Calculated properties

BiIn (No. 129) was studied in AM05 (remark: doubtful: the k-mesh, or the interpolation on it, may be too coarse), where its near-Fermi-level density of states (DOS, window half-width ≈ 0.2 eV) equals 0.265 states/eV per atom and its mean magnitude of the group velocity on the Fermi surface equals 5.990 10⁵ m/s.
Within r²SCAN+rVV10, YBiO (P4/nmm) is found to have a magnetic moment per atom of 0.00 μB per atom.
Y₁₀Si₆B (No. 162) was studied in r2SCAN, where its V_zz(Si) equals 3.14 ×10²¹ V/m² and its silicon electric field gradient (EFG) asymmetry parameter equals 0.03.
chalcopyrite-type CuPN₂ was studied in r2SCAN, where its Cu 3d orbital occupancy per atom equals 9.8, its centroid of the occupied Cu 3d PDOS (E_VBM = 0) equals -1.24 eV, its P 3p orbital occupancy per atom equals 1.4, its centroid of the occupied P 3p PDOS (E_VBM = 0) equals -8.58 eV, its N 2p orbital occupancy per atom equals 4.2 and its centroid of the occupied N 2p PDOS (E_VBM = 0) equals -5.89 eV.
Electrons in rhombohedral LaAlO3 (R-3c) was studied in HSE06 + SOC, where its 600 K Seebeck coefficient when doped to 1e+18 carriers per cubic centimeter equals -572 uV/K, its 600 K Seebeck coefficient when doped to 1e+19 carriers per cubic centimeter equals -375 uV/K, its 600 K Seebeck coefficient when doped to 1e+20 carriers per cubic centimeter equals -187 uV/K and its 600 K Seebeck coefficient when doped to 1e+21 carriers per cubic centimeter equals -52 uV/K.
Within PBEsol, Ca8As4BrClI2 (P2/m) is found to have a directionally averaged hole effective mass (harmonic mean) of 0.547 mₑ.
Ni₂ScYB₂C₂ (No. 99) was studied in r2SCAN, where its Y 4d orbital occupancy per atom equals 2.0, its Sc 3d orbital occupancy per atom equals 1.6, its Sc 3d-band center vs. E_F (occupied states) equals -2.73 eV, its Ni 3d orbital occupancy per atom equals 8.8, its Ni 3d-band center vs. E_F (occupied states) equals -2.44 eV and its B 2p orbital occupancy per atom equals 2.6.
GaKOS (No. 26) was studied in r2SCAN, where its effective mass of holes in the c direction equals 0.93 mₑ, its hole effective mass along [100] equals 1.8 mₑ and its effective hole mass parallel to b equals 3.0 mₑ.
Y₂O₂CN₂ (No. 71) was studied in r2SCAN, where its bulk modulus B_0 equals 103 GPa.
Within r2SCAN, CrRh5As (P4/mmm) is found to have a plasma frequency ω_p of 4.11 eV, an rms Fermi velocity ⟨v_F²⟩^(1/2) of 3.45 ×10⁵ m/s, a figure of merit ρ_0λ of 10.9 ×10⁻¹⁶ Ω m², a smallest principal plasma frequency of 3.33 eV, a largest principal plasma frequency of 4.45 eV and a ρλ product along the best axis of 9.49 ×10⁻¹⁶ Ω m².
Within r2SCAN, Ru₅CrTa₂B₂ (No. 127) is found to have a distance between the nearest ruthenium and boron atoms of 2.16 Å, a distance between the nearest chromium and ruthenium atoms of 2.57 Å and a distance between the nearest tantalum and boron atoms of 2.60 Å.
Within r2SCAN, GaNiFe (No. 156) is found to have a Re(ε) at 633 nm of -2.0 and an imaginary relative permittivity (2nk) at 633 nm of 17.
Within PBEsol+SOC, Co₅Ru₄ (No. 139) (remark: doubtful) is found to have a magnetic moment per atom of 0.21 μB per atom.
Within r²SCAN+rVV10, ZnSnO2 (Pmn21) is found to have a volume per atom of 15.8 Å³/atom.
amorphous 38.9Al₂O₃-61.1HfO₂ (mol%) was studied in r²SCAN+rVV10 (remark: a learned potential made the glass), where its mass density equals 6.505 g/cm^3, its Young modulus equals 153.985 GPa, its average cation CN equals 5.440, its mean bond length ⟨d⟩ equals 1.964 Å and its energy of formation equals -3.468 eV per atom.
Within r²SCAN+U, UKRb₂Cl₆ (No. 12) is found to have a formation energy from the elements of -2.27 eV per atom.
Mg2AgAu4In (R-3m) was studied in r2SCAN, where its silver 4d density of states at the Fermi energy per eV per silver atom equals 0.041, its gold 5d density of states at the Fermi energy per eV per gold atom equals 0.054, its indium 5s density of states at the Fermi energy per eV per indium atom equals 0.099 and its indium 5p density of states at the Fermi energy per eV per indium atom equals 0.40.
Within r2SCAN, Bi₂Pd₇SbAs₂ (No. 139) is found to have a V_zz(Bi) of -13.4 ×10²¹ V/m², a bismuth electric field gradient (EFG) asymmetry parameter of 0.05, a Bi quadrupolar coupling magnitude of 137 MHz, a highest ν_NQR(Bi) of 22.8 MHz, a V_zz(Sb) of 11.9 ×10²¹ V/m² and an antimony electric field gradient (EFG) asymmetry parameter of 0.01.
In₂ZnPt₃Zr₃ (No. 38) was studied in r2SCAN, where its In quadrupolar coupling magnitude equals 135 MHz and its highest ν_NQR(In) equals 22.0 MHz.
Within r²SCAN+rVV10, a-As₇Te₂₈Se₆₅ (remark: a learned potential made the glass; this method failed its lab check; its conductivities tend to be low) is found to have a κ_AF at 100 K of 0.133 W m-1 K-1, a κ_AF at 150 K of 0.138 W m-1 K-1, a κ_AF at 200 K of 0.140 W m-1 K-1, a κ_AF at 250 K of 0.141 W m-1 K-1, a κ_AF at 400 K of 0.142 W m-1 K-1 and a κ_AF at 500 K of 0.143 W m-1 K-1.
Within BLYP, Cu₂NiAl (No. 25) (on the lattice of IrNiCu2) is found to have a near-Fermi-level density of states (DOS, window half-width ≈ 0.2 eV) of 0.444 states/eV per atom and a mean magnitude of the group velocity on the Fermi surface of 5.734 10⁵ m/s.
NiMn₅ (No. 189) was studied in PET-OMat-S (machine-learned potential), where its wavenumber of the lowest-lying optical phonon at the Brillouin zone centre (negative if imaginary) equals 153.9 cm⁻¹.
O-site S (SO) in PdI₂O₆ (No. 61) (site 8c at 0.12 0.68 0.61, in equilibrium with the phases into which the crystal would decompose) was studied in r²SCAN+rVV10 with HSE06 band edges, where its defect formation energy with E_F halfway between the VBM and CBM equals 5.93 eV.
Within BLYP, VCuLiO₄ (No. 74) (remark: it relaxed far from the starting structure) is found to have a static relative permittivity of 10.5. When it is measured, the static permittivity is 7.4 (single crystal, along a, 2 K, linear background of quasi-static polarisation loops).
Within HSE06 + SOC, holes in 6H-perovskite MgBa₃Sb₂O₉ is found to have a 900 K Seebeck coefficient when doped to 1e+18 carriers per cubic centimeter of 836 uV/K, a 900 K Seebeck coefficient when doped to 1e+19 carriers per cubic centimeter of 638 uV/K, a 900 K Seebeck coefficient when doped to 1e+20 carriers per cubic centimeter of 441 uV/K and a 900 K Seebeck coefficient when doped to 1e+21 carriers per cubic centimeter of 250 uV/K.
Within r2SCAN, RhCa₂N₂ (No. 12) is found to have a distance between the nearest rhodium and nitrogen atoms of 1.91 Å and a distance between the nearest calcium and nitrogen atoms of 2.37 Å.
Within HSE06, SrPd2SnP (I4mm) is found to have a volume per atom of 20.5 Å³/atom.
PtMgTeO₆ (No. 102) (at 600 K) was studied in r2SCAN, where its size of cubic forces relative to harmonic forces in per cent for classical thermal motion equals 18, its 100 × τ_4ph⁻¹/τ_total⁻¹ for heat-carrying modes equals 10 and its coherences' conductivity κ_C as a percentage of total lattice thermal conductivity equals 4.
Within r2SCAN, Bi₃LiO₄Br₂ (No. 38) is found to have an electron density-of-states effective mass of 0.93 mₑ, an effective DOS N_c (T = 300 K) of 2.3e+19 cm^-3, a ΔE to next CB of 0.52 eV, a hole effective mass of 1.8 mₑ, a DOS effective mass m*_DOS (holes) of 3.1 mₑ and an effective density of states in the valence band at 300 K of 1.4e+20 cm^-3.
Within r²SCAN with HSE06 band edges, a missing O atom (VO) in La₂O₂Te (No. 139) (in the growth that favours it most) (remark: further charges may be stable) is found to have a formation energy in the +2 charge state with the Fermi level at the valence band maximum of -2.62 eV, a formation energy in the +1 charge state with the Fermi level at the valence band maximum of -1.69 eV and a formation energy in the 0 charge state with the Fermi level at the valence band maximum of 0.37 eV.
Y vacancy in Gd2S3-type Y2O3 (Pnma) (site 4c at 0.18 0.25 0.2) was studied in r²SCAN with HSE06 band edges (remark: further charges may be stable), where its 0–0 transition energy for electron capture starting from charge state -2 equals 3.10 eV, its structural relaxation energy after a defect of charge -2 captures an electron equals 1.28 eV, its mean phonon energy E_ph for capture of an electron by the -2 charge state equals 52 meV, its lower limit on the Huang–Rhys factor for electron capture by a center of charge -2 equals 24.5, its classical activation energy for non-radiative electron capture by a centre of charge -2 equals 0.65 eV and its free-to-bound emission peak (radiative electron capture, initial q = -2) equals 1.82 eV.
Within r2SCAN, Sc5HfN4 (C2/m) is found to have a mean Sc Bader volume of 12.2 Å³, a mean Hf Bader volume of 11.2 Å³ and a mean N Bader volume of 14.2 Å³.